Computed values

Al2TaW (space group P4/mmm); r²SCAN; computed bandgap 0.00 eV
Cl3PbRb (space group R3c); r2SCAN+rVV10 (remark: without LO-TO splitting); highest optical phonon frequency at Γ 249 cm^-1
InKS2 (space group I-42d); HSE06; computed minimum direct band gap 2.94 eV
tetragonal Si2W (space group I4/mmm); r²SCAN; shear modulus of elasticity 208 GPa; modulus of elasticity 482 GPa [expt.: shear modulus = 204 GPa, Young's modulus = 438 GPa (tetragonal)]